Calculated properties

| Crystal | Space group | Case | Theory | Volume [Å3/atom] | measured |
|---|---|---|---|---|---|
| SrIrSn | #129 | - | SevenNet-l3i5 (machine-learned potential) | 26.8 | - |
| CsLi2Sb | R-3m | - | HSE12 | 32.1 | - |
| strontium oxide | #129 | - | LDA | 15.5 | SrO (Fm-3m): volume = 17.01 Å³/atom (diffraction) |
| As5P3 | #156 | [11-20] axis strained uniaxially by +2% | vdW-DF-cx | 22.7 | - |